First-principles data

Fe2Cr3Si2 (R3m, No. 160) was studied in r2SCAN + spin-orbit coupling, where its spin magnetisation equals 0.35 T.
Al5V4 (I4/mmm, No. 139) was studied in DFT-r2SCAN, where its nearest neighbours (Al–Al) equals 2.67 Å and its nearest neighbours (V–Al) equals 2.67 Å.
Ti4Si3Pt (Cmmm, No. 65) (on the lattice of Ti4Si3Ge) was studied in vdW-DF3-opt1, where its density of states within about 0.2 eV of the Fermi level equals 0.976 states/eV per atom.
Within r2SCAN+rVV10 with HSE06 band edges, Fm-3m NaCl(110) on P42/mnm ZnF2(110), fit 2 is found to have a valence offset (film less substrate) of 1.47 eV and a conduction offset (film less substrate) of 2.00 eV.
NaBiCd2O4 (I-4m2) was studied in DFT-r2SCAN, where its electrons per atom (filled shells, Bi 6s) equals 1.8, its band centre from the valence band top (filled shells, Bi 6s) equals -9.61 eV, its electrons per atom (filled shells, Bi 6p) equals 1.4, its band centre from the valence band top (filled shells, Bi 6p) equals -4.86 eV, its electrons per atom (filled shells, Cd 4d) equals 9.9 and its band centre from the valence band top (filled shells, Cd 4d) equals -8.18 eV.
Within SCAN+rVV10, AuLa (Pnma, No. 62) (remark: doubtful: it includes the strain energy of another functional's geometry) is found to have a formation energy of -1.05 eV/atom.
Hf3Br2Cl4 (P3m1) (-2.25% biaxial strain in the (0001) plane, other dimensions held) was studied in rev-vdW-DF2 (remark: doubtful: two programs disagree under rev-vdW-DF2), where its energy relative to the unstrained cell equals 13.55 meV/atom.
MnCr2TeO8 (Cmmm) was studied in r2SCAN+U, where its nearest neighbours (Mn–O) equals 1.87 Å, its nearest neighbours (Te–O) equals 1.90 Å and its nearest neighbours (Cr–O) equals 1.92 Å.
Within DFT-r2SCAN, Zn4AuSr2Ge3 (P-4m2, No. 115) (remark: metallic, and in good metals electrons carry most of the heat) is found to have a bulk over shear modulus of 2.19, a longitudinal sound speed of 3.95 km/s, a transverse sound speed of 2.11 km/s, a mean sound speed of 2.35 km/s, a Debye temperature of 257 K and a minimum lattice thermal conductivity of 0.61 W/(m K).
Within DFT-r2SCAN, In2Pt2Pd5 (C2/m, No. 12) is found to have an electrons per atom (filled shells, Pd 4d) of 9.3, a band centre from the Fermi level (filled shells, Pd 4d) of -2.64 eV, an electrons per atom (filled shells, Pt 5d) of 9.1, a band centre from the Fermi level (filled shells, Pt 5d) of -2.83 eV, an electrons per atom (filled shells, In 5s) of 1.0 and a band centre from the Fermi level (filled shells, In 5s) of -6.72 eV.
ZrTe (P6_3mc, No. 186) was studied in DFT-PBEsol, where its volume equals 27.1 Å³/atom. Experiment gives ZrTe (P-6m2) a volume of 23.68 Å³/atom (diffraction).
Within r2SCAN+U, TlRa2Cu2CmO7 (Pmm2, No. 25) is found to have a net moment of 0.00 μB per formula unit.
Within DFT-r2SCAN, the (012) surface of SrAg2BiF8 (P-1) (ending in F over F, F and F) is found to have a tensile surface stress averaged over directions of 0.3 N/m.
Within DFT-r2SCAN, the (110) surface of Zn2SiS4 (I-4) is found to have a surface energy of 0.77 J/m2.
GaNiPu (P-62m, No. 189) was studied in DFT-r2SCAN, where its mean Bader charge (Pu) equals 1.10 e, its mean Bader charge (Ni) equals -0.83 e and its mean Bader charge (Ga) equals -0.27 e.
Within DFT-r2SCAN, RhCuCaF6 (P4_2nm, No. 102) is found to have a bulk modulus of 87 GPa.
Within DFT-r2SCAN, ScCuCaTe2S (Cmcm, No. 63) is found to have an elastic constant (C44) of 28.5 GPa, an elastic constant (C55) of 24.7 GPa and an elastic constant (C66) of 38.5 GPa.
Within r2SCAN+U, MoUO5 (Pcca, No. 54) is found to have a volume of 14.0 Å³/atom. In the lab, it shows a volume of 13.80 Å³/atom (293 K, diffraction).
Within DFT-r2SCAN, NbAs (I4_1md, No. 109) is found to have a shear modulus (Hill average) of 95.88 GPa, a Young's modulus (Hill average) of 242.4 GPa, an elastic constant C11 of 290.0 GPa, an elastic constant C12 of 141.6 GPa, an elastic constant C13 of 114.1 GPa and an elastic constant C33 of 236.1 GPa.
Within DFT-r2SCAN, FeMg2Na2H8 (Pbam, No. 55) is found to have a highest polar longitudinal frequency of 1790 cm-1.
Within DFT-HSE06, Al3Sc4N7 (Cm, No. 8) is found to have a calculated widest gap near the Fermi level of 1.642 eV and a calculated gap between filled and empty levels of 1.642 eV.
Holes in ScF3 (Pm-3m) was studied in HSE06 + spin-orbit coupling, where its highest power factor over relaxation time (300 K) equals 37 ×10¹⁰ W/(m K² s), its highest power factor over relaxation time (600 K) equals 56 ×10¹⁰ W/(m K² s) and its highest power factor over relaxation time (900 K) equals 65 ×10¹⁰ W/(m K² s).
Cu3Ir5Sc8Ba2 (I4/mmm, No. 139) was studied in DFT-PBEsol, where its density equals 8.22 g/cm³, its energy above competing phases equals 53 meV/atom and its states at Fermi level equals 0.52 per eV per atom.
Within r2SCAN+rVV10, HfNTe (Pmmn, No. 59) is found to have an interband ε2 (3 eV) of 1.0 and an interband ε2 (5 eV) of 7.0.
LuTc2 (P63/mmc) was studied in DFT-r2SCAN, where its formation energy equals -0.28 eV/atom.
In on top of AlGaAs2(110) was studied in DFT-r2SCAN, where its interface energy equals 0.25 J/m².
Within r2SCAN with HSE06 band edges, hydrogen in an interstitial position in GaZnAsS (R3m, No. 160) is found to have a transition level above valence band (+1/-1) of 1.12 eV and a transition level below conduction band (+1/-1) of 0.80 eV.
Within DFT-r2SCAN, GaPtPd (Pnma, No. 62) is found to have a mean Bader charge (Pd) of -0.24 e, a mean Bader charge (Pt) of -0.58 e and a mean Bader charge (Ga) of 0.82 e.
BaGd2PdO5 (P4/mbm) was studied in DFT-r2SCAN, where its mean phonon frequency (Ba) equals 97 cm-1, its mean phonon frequency (Gd) equals 136 cm-1, its mean phonon frequency (Pd) equals 212 cm-1 and its mean phonon frequency (O) equals 372 cm-1.
Ba3AsN (P6_3/mmc, No. 194) was studied in r2SCAN+rVV10 shifted to the HSE06 gap, where its calculated onset above band gap equals 0.23 eV, its onset of direct absorption at 10 per μm equals 2.07 eV, its direct absorption at 589 nm equals 11 per μm and its efficiency of an ideal solar cell 0.5 μm thick by direct absorption equals 24.4 %.
a (0 1 0)-oriented RbBr2Cl surface (Cm, No. 8) (7.7 Å film) was studied in DFT-r2SCAN, where its calculated band gap equals 2.23 eV.
Within DFT-r2SCAN, Sn2La4N (P2_1/m, No. 11) is found to have an electrons per atom (filled shells, Sn 5p) of 3.1, a band centre from the Fermi level (filled shells, Sn 5p) of -1.49 eV, an electrons per atom (filled shells, N 2p) of 3.7 and a band centre from the Fermi level (filled shells, N 2p) of -3.59 eV.